Calculated properties

C6H12P2O8 (P-1, no. 2); rVV10 (remark: without LO-TO splitting); top zone-centre optical mode 3356 cm⁻¹
In4GaP2Sb3 (R3m), +2% biaxial strain in the (0001) plane; DFT-PBEsol (remark: without LO-TO splitting); top zone-centre optical mode 326 cm⁻¹
Cd4SSe2Te (P-4m2), at 4 GPa; DFT-PBEsol (remark: without LO-TO splitting); top zone-centre optical mode 286 cm⁻¹
CuScW2O8 (P-1); DFT-r2SCAN (remark: without LO-TO splitting); top zone-centre optical mode 909 cm⁻¹
Al4CoRh2 (R-3m, no. 166); MACE-MPA-0 (machine-learned potential) (remark: without LO-TO splitting); top zone-centre optical mode 326 cm⁻¹
RhW (P4/nmm, no. 129); DFT-HSE06 (remark: without LO-TO splitting); top zone-centre optical mode 252 cm⁻¹
lithium gallium nitride (Li3GaN2) (Ia-3, no. 206); DFT-r2SCAN (remark: without LO-TO splitting); top zone-centre optical mode 760 cm⁻¹
VWC2 (P31m, no. 157); DFT-HSE06 (remark: without LO-TO splitting); top zone-centre optical mode 803 cm⁻¹
PtBa3O4 (R-3c, no. 167); PET-OMat-S (machine-learned potential) (remark: without LO-TO splitting); top zone-centre optical mode 556 cm⁻¹
PtNb2 (P4/nmm, no. 129); DFT-PBEsol (remark: without LO-TO splitting); top zone-centre optical mode 248 cm⁻¹
In3Ir2Ta3 (P-62m, no. 189); SevenNet-l3i5 (machine-learned potential) (remark: doubtful: it relaxed to a cell whose proportions differ from the given one's by over 8%; without LO-TO splitting); top zone-centre optical mode 164 cm⁻¹
beta-zirconium nitride chloride; r2SCAN+rVV10 (remark: without LO-TO splitting); top zone-centre optical mode 625 cm⁻¹; vs lab value: highest zone-centre phonon = 605 cm⁻¹ (Raman scattering)
HfIr2Zn (P4/mmm); PET-MAD-S 1.6 (machine-learned potential) (remark: without LO-TO splitting); top zone-centre optical mode 201 cm⁻¹
Mn4YSi2 (Cmmm, no. 65); SevenNet-l3i5 (machine-learned potential) (remark: without LO-TO splitting); top zone-centre optical mode 392 cm⁻¹
CaCo2SiGa (I4mm, no. 107); DFT-r2SCAN (remark: without LO-TO splitting); top zone-centre optical mode 414 cm⁻¹
Ga2MgGeN4 (Pmm2, no. 25); PET-MAD-S 1.6 (machine-learned potential) (remark: without LO-TO splitting); top zone-centre optical mode 774 cm⁻¹